We ran HSE06+D3 on NaZnP (space group Pnma) and found that its volume per atom is 17 Å^3/atom. When Ca3Mn2CoSi3 (space group C2/m) is calculated with r²SCAN, the heat of formation is -0.5 eV per atom. We ran r²SCAN on Fe2MoGa (space group Fm-3m) and found that its crystallographic density D_x is 8.81 g/cc, its decomposition energy ΔE_d (compound minus competing phases) is 139 meV/atom, its atomization energy per atom is 4.46 eV per atom and its total DOS at the Fermi energy is 0.57 per eV per atom. When Na4Ag2Se3 (space group Immm) is calculated with HSE, the volume per atom is 27 Å^3/atom. When Mn3RhC (space group P-4m2) is calculated with GGA-PBE, the net magnetic moment μ is 0.0 μB/atom. When CaSnN2 (space group I41/amd) (spin-paired calculation) is calculated with r²SCAN, the crystallographic density D_x is 5.81 g/cc and the atomization energy per atom is 4.24 eV per atom. We ran r²SCAN on RbScW2O8 (rubidium scandium double tungstate) (space group P-3m1) and found that its crystallographic density D_x is 4.68 g/cc, its decomposition energy ΔE_d (compound minus competing phases) is 6 meV/atom and its atomization energy per atom is 6.31 eV per atom. We ran r²SCAN on TiTa8 (space group I4/mmm) and found that its spectral bandwidth of optical hyperbolicity is 0.00 eV, its metric chroma (C*) is 14, its perceptual lightness L* is 69, its a* (CIE 1976 L*a*b*) is 14, its CIE b* is -1 and its lowest plasma energy ħω_p over all polarisations is 6.30 eV. When Co3Pt (space group Pmmn) is calculated with r²SCAN, the crystallographic density D_x is 12.87 g/cc, the decomposition energy ΔE_d (compound minus competing phases) is 21 meV/atom, the atomization energy per atom is 5.06 eV per atom and the total DOS at the Fermi energy is 0.51 per eV per atom. When Ca2ZnP2 (space group Cmc21) is calculated with r2SCAN, with polar phonons by Feynman's polaron, the effective mass of the large electron polaron is 0.416 mₑ. We ran r²SCAN on Rb2CuInH4 (space group Amm2) and found that its volume per atom is 22 Å^3/atom. When Ti3Tc2H2 (space group I4/mmm) is calculated with r²SCAN, the volume per atom is 11 Å^3/atom. In experiments on undoped KTa0.5Nb0.5O3 (alloy), the band gap is 3.6 eV. When a neutral O interstitial in K2TaNbO6 (space group Amm2) (30-atom cell) is calculated with rVV10, the computed largest gap near E_F is 2.074 eV and the computed E_gap (HOMO-LUMO) is 2.074 eV. When the palladium Σ = 11 (113) CSL boundary containing boron and yttrium is calculated with GGA-PBE, the specific grain-boundary energy is 0.014 J/m^2, the embrittling potency ΔE_emb is -0.051 eV per solute, the segregation energy of the least favorably bound solute is -0.256 eV and the GB expansion is 0.825 Å. When unstrained NiAs (niccolite, P63/mmc) is measured, the band gap is 0 eV (metallic, no gap). We ran r²SCAN on nickeline (NiAs) (space group P63/mmc) (+2% biaxial strain in the (10-10) plane) and found that its computed electronic band gap is 0.0 eV. When InAlS3 (space group Cmc21) is calculated with r2SCAN+rVV10, the crystallographic density D_x is 3.55 g/cc, the decomposition energy ΔE_d (compound minus competing phases) is 3 meV/atom and the atomization energy per atom is 4.14 eV per atom. When LiAg2F4 (space group I4/mcm) is calculated with r²SCAN, the maximum on-site magnetic moment is 0.50 μ_B, the saturation magnetization is 0.00 T and the min(E_non-FM) − E_FM is -5 meV per magnetic atom. When LiBaIrH6 (space group R3m) is calculated with r²SCAN (remark: without LO-TO splitting), the highest-frequency Γ mode without LO–TO splitting is 2071 cm-1. When YAlSe3 (space group Pm) is calculated with r2SCAN+rVV10, the crystallographic density D_x is 4.22 g/cc, the decomposition energy ΔE_d (compound minus competing phases) is 25 meV/atom and the atomization energy per atom is 4.81 eV per atom. We ran GGA-PBEsol on CuInSSe (space group P3m1) (remark: without LO-TO splitting) and found that its highest-frequency Γ mode without LO–TO splitting is 277 cm-1. As measured, InP (F-43m) has a volume of 25.41 Å³/atom (diffraction). We ran PBEsol+SOC on InP (indium(III) phosphide) and found that its volume per atom is 25 Å^3/atom. We ran r²SCAN on PaPtGe (space group P63/mmc) and found that its maximum on-site magnetic moment is 0.62 μ_B, its saturation magnetization is 0.00 T, its Fermi-level spin polarization magnitude is 0.0 % and its min(E_non-FM) − E_FM is -5 meV per magnetic atom. When SrCu4Ag (space group Cmmm) is calculated with anisotropic Eliashberg theory in PBEsol, the superconducting critical temperature T_c (anisotropic Migdal–Eliashberg) is 0.0 K. When BiInSe2 (space group R-3m) is calculated with r2SCAN+rVV10, the crystallographic density D_x is 7.13 g/cc, the decomposition energy ΔE_d (compound minus competing phases) is 89 meV/atom, the atomization energy per atom is 3.08 eV per atom and the total DOS at the Fermi energy is 0.03 per eV per atom.